Task: estimate the r²SCAN result for CoZnCs2O4 (I-4).
Answer: largest local moment 2.94 Bohr magnetons, magnetization 0.00 T and magnetic energy difference ΔE = E_other − EFM (lowest-energy other order) -49.5 meV per magnetic atom

Q: What does r²SCAN give for Co2S3 (R3)?
A: The largest local moment is 1.88 Bohr magnetons, the magnetization is 0.14 T, the Fermi-level spin polarization magnitude is 79 % and the magnetic energy difference ΔE = E_other − EFM (lowest-energy other order) is 24.3 meV per magnetic atom.

Task: estimate the GGA-PBE result for AuPdMn (I4mm).
Answer: largest local moment 3.87 Bohr magnetons, magnetization 0.00 T, Fermi-level spin polarization magnitude 0.0 % and magnetic energy difference ΔE = E_other − EFM (lowest-energy other order) -44 meV per magnetic atom

Task: estimate the r²SCAN result for KCaO8 (Iba2) (remark: the magnetic order is undecided).
Answer: largest local moment 0.33 Bohr magnetons, magnetization 0.07 T and magnetic energy difference ΔE = E_other − EFM (lowest-energy other order) -1 meV per magnetic atom

Q: What does r²SCAN give for Ni4ZrSb (F-43m)?
A: The largest local moment is 0.35 Bohr magnetons, the magnetization is 0.16 T, the Fermi-level spin polarization magnitude is 56 % and the magnetic energy difference ΔE = E_other − EFM (lowest-energy other order) is 31 meV per magnetic atom.

Q: What does r2SCAN+rVV10 give for TcRuI6 (P-31m)?
A: The largest local moment is 2.05 Bohr magnetons, the magnetization is 0.00 T and the magnetic energy difference ΔE = E_other − EFM (lowest-energy other order) is -10 meV per magnetic atom.

Q: What does r²SCAN give for Pa2Ca3Si10 (R-3m) (remark: the magnetic order is undecided)?
A: The largest local moment is 0.32 Bohr magnetons, the magnetization is 0.04 T, the Fermi-level spin polarization magnitude is 1 % and the magnetic energy difference ΔE = E_other − EFM (lowest-energy other order) is 1 meV per magnetic atom.

Q: What does GGA-PBE give for GdH2 (Fm-3m)?
A: The largest local moment is 6.81 Bohr magnetons, the magnetization is 0.00 T, the Fermi-level spin polarization magnitude is 0.0 % and the magnetic energy difference ΔE = E_other − EFM (lowest-energy other order) is -9 meV per magnetic atom.

Q: What does r2SCAN+rVV10 give for BaMnSb2 (Imm2)?
A: The largest local moment is 4.18 Bohr magnetons, the magnetization is 0.00 T and the magnetic energy difference ΔE = E_other − EFM (lowest-energy other order) is -316 meV per magnetic atom.
In experiments on BaMnSb2 (I4/mmm), the ordered moment is 3.95 μB (for Mn, at 4 K, by neutron diffraction, on a single crystal).

Q: What does r2SCAN+rVV10 give for ReOsCl6 (P-31m)?
A: The largest local moment is 1.47 Bohr magnetons, the magnetization is 0.00 T, the Fermi-level spin polarization magnitude is 0.0 % and the magnetic energy difference ΔE = E_other − EFM (lowest-energy other order) is -20 meV per magnetic atom.

Task: estimate the r2SCAN+rVV10 result for Mn3TlO6 (C2/m).
Answer: largest local moment 3.22 Bohr magnetons, magnetization 0.00 T and magnetic energy difference ΔE = E_other − EFM (lowest-energy other order) -90 meV per magnetic atom

Task: estimate the r2SCAN+rVV10 result for ZnCe2Rb2Te5 (Cmcm).
Answer: largest local moment 1.04 Bohr magnetons

Task: estimate the r²SCAN result for TiCrRh2 (Fm-3m).
Answer: largest local moment 3.17 Bohr magnetons, magnetization 0.83 T, Fermi-level spin polarization magnitude 67 % and magnetic energy difference ΔE = E_other − EFM (lowest-energy other order) 60 meV per magnetic atom

Task: estimate the r²SCAN result for molysite (FeCl3) (R-3).
Answer: largest local moment 3.97 Bohr magnetons, magnetization 0.00 T and magnetic energy difference ΔE = E_other − EFM (lowest-energy other order) -6 meV per magnetic atom
Experimentally, it has an ordered moment of 4.3 μB (for Fe, at 4.2 K, by neutron diffraction).

Q: What does r2SCAN+rVV10 give for CuK4O2I2 (Ibam)?
A: The largest local moment is 0.59 Bohr magnetons, the magnetization is 0.00 T and the magnetic energy difference ΔE = E_other − EFM (lowest-energy other order) is -8 meV per magnetic atom.

Q: What does r²SCAN give for Mn3GeN (I4/mcm)?
A: The largest local moment is 3.24 Bohr magnetons, the magnetization is 0.60 T, the Fermi-level spin polarization magnitude is 24 % and the magnetic energy difference ΔE = E_other − EFM (lowest-energy other order) is -220 meV per magnetic atom.
When it is measured, the saturation moment per atom is 0.158 μB (T4 tetragonal, approximate, extrapolated to 0 K and infinite field).

Q: What does GGA-PBE give for GdMoO4Cl (C2/m)?
A: The largest local moment is 6.82 Bohr magnetons, the magnetization is 0.00 T and the magnetic energy difference ΔE = E_other − EFM (lowest-energy other order) is -1 meV per magnetic atom.

Q: What does r²SCAN give for Rb4CuSi2O7 (P-1)?
A: The largest local moment is 0.62 Bohr magnetons, the magnetization is 0.00 T and the magnetic energy difference ΔE = E_other − EFM (lowest-energy other order) is -1 meV per magnetic atom.

Q: What does r²SCAN give for Cr2NCl (Pna21)?
A: The largest local moment is 3.00 Bohr magnetons, the magnetization is 1.36 T, the Fermi-level spin polarization magnitude is 100 % and the magnetic energy difference ΔE = E_other − EFM (lowest-energy other order) is 60.9 meV per magnetic atom.

Task: estimate the r²SCAN result for ZrCrAgSe4 (Imma).
Answer: largest local moment 2.96 Bohr magnetons, magnetization 0.00 T and magnetic energy difference ΔE = E_other − EFM (lowest-energy other order) -8 meV per magnetic atom

Q: What does r2SCAN+rVV10 give for Co3Ni2Rh (Amm2)?
A: The largest local moment is 2.06 Bohr magnetons, the magnetization is 1.39 T, the Fermi-level spin polarization magnitude is 61 % and the magnetic energy difference ΔE = E_other − EFM (lowest-energy other order) is 153 meV per magnetic atom.

Task: estimate the r²SCAN result for Os2CaO6 (P-31m).
Answer: largest local moment 1.43 Bohr magnetons and magnetization 0.60 T

Q: What does r²SCAN give for PbNi3KS2 (R-3m) (remark: the magnetic order is undecided)?
A: The largest local moment is 0.40 Bohr magnetons, the magnetization is 0.08 T, the Fermi-level spin polarization magnitude is 94 % and the magnetic energy difference ΔE = E_other − EFM (lowest-energy other order) is 0.0 meV per magnetic atom.

Q: What does r2SCAN+rVV10 give for GdSiCl (P-3m1)?
A: The largest local moment is 7.03 Bohr magnetons, the magnetization is 0.00 T, the Fermi-level spin polarization magnitude is 0.0 % and the magnetic energy difference ΔE = E_other − EFM (lowest-energy other order) is -21 meV per magnetic atom.